Simulation summary

[an estimate of Ce³⁺'s light (r²SCAN+U ΔSCF and a learned potential's force constants, scaled to measurement)] trigonal Li₂BaS₂ [P3̄m1]: predicted energy of the 5d–4f luminescence of Ce³⁺ = 2.62 eV
[rVV10] trigonal ZrSnPt₃Se₁₀ [P3m1]: average volume per atom = 23.7 Å³ per atom